{"compound": "OsPS", "space_group": "P21/c, monoclinic", "method": "DFT (r2SCAN)", "bulk modulus [GPa]": 192}
{"compound": "MoRuSi", "space_group": "F-43m, cubic", "method": "DFT (LDA)", "bulk modulus [GPa]": 238}
{"compound": "Au2InSnBi2", "space_group": "R3m, rhombohedral", "method": "SevenNet-0 (machine-learned potential)", "bulk modulus [GPa]": 57}
{"compound": "HgTe", "space_group": "F-43m", "system": "at 8 GPa", "experimental value": "HgTe (F-43m) at ambient pressure: bulk modulus 42.3 GPa", "method": "DFT-PBEsol", "bulk modulus [GPa]": 81}
{"compound": "FeBe2H6", "space_group": "Fm-3m, cubic", "method": "DFT-PBE", "bulk modulus [GPa]": 95}
{"compound": "HfNiGe", "space_group": "F-43m, cubic", "method": "WC", "bulk modulus [GPa]": 158}
{"compound": "fluorite-type NbH2", "space_group": "Fm-3m", "method": "DFT (r2SCAN)", "bulk modulus [GPa]": 187}
{"compound": "Pd7Ga2", "space_group": "P-1, triclinic", "method": "DFT-PBE", "bulk modulus [GPa]": 156}
{"compound": "Mo2Al3", "space_group": "I4/mmm, tetragonal", "method": "DFT-PBEsol", "bulk modulus [GPa]": 151}
{"compound": "rubidium auride", "space_group": "Pm-3m, cubic", "method": "r2SCAN+rVV10", "bulk modulus [GPa]": 19}
{"compound": "TiIrAl2", "space_group": "I-4m2", "method": "SevenNet-0 (machine-learned potential)", "bulk modulus [GPa]": 171}
{"compound": "cubic gallium arsenide", "experimental value": "bulk modulus 75.4 GPa (zincblende)", "method": "DFT-PBEsol", "bulk modulus [GPa]": 69}
{"compound": "BaLaMn2O6", "space_group": "P4/mmm", "method": "DFT (r2SCAN)", "bulk modulus [GPa]": 183}
{"compound": "TiFe", "space_group": "Pm-3m, cubic", "method": "DFT (LDA)", "bulk modulus [GPa]": 227}
{"compound": "B2 LuMg", "space_group": "Pm-3m, cubic", "method": "DFT-PBEsol", "bulk modulus [GPa]": 47}
{"compound": "Cs3BrCl2", "space_group": "P-3m1", "method": "DFT-PBEsol", "bulk modulus [GPa]": 17}